NaB₃O₅ (C2) | PBE | crystallographic density Dx: 2.34 g/cm3 | cohesion energy: 6.30 eV per atom [experiment: (Na2O)0.25(B2O3)0.75 (alloy, amorphous): density 2.266 g/cm³ (annealed glass, batch composition, Archimedes in kerosene)]
LiAlSi (F-43m) | PBEsol | lattice parameter along the a axis: 5.900 angstrom | crystallographic density Dx: 2.005 g/cm3 | mean nearest-neighbour (NN) spacing: 2.555 angstrom [experiment: a = 5.931 Å (diffraction)]
B1 CdS | r2SCAN+rVV10 | shear modulus: 40 GPa | Young's modulus: 105 GPa [experiment: CdS (P63mc): shear modulus 15 GPa, Young's modulus 42 GPa]
Föppl-structure LiO | SCAN | calculated minimum direct energy gap: 2.720 eV [experiment: optical gap 3.0 eV (powder, 295 K, UV/Vis diffuse reflectance)]